Ag (Fm-3m, 1200 K): Enthalpy of mixing of the fcc Ag-Pd solid solution with 60 at.% Pd at 1200 K, per mole of alloy atoms, from pure solid Ag and Pd (negative is exothermic) by measurement -> value -1110 cal/g-atom
Ag (Fm-3m, 1200 K): Enthalpy of mixing of the fcc Ag-Pd solid solution with 40 at.% Pd at 1200 K, per mole of alloy atoms, from pure solid Ag and Pd (negative is exothermic) by measurement -> value -1370 cal/g-atom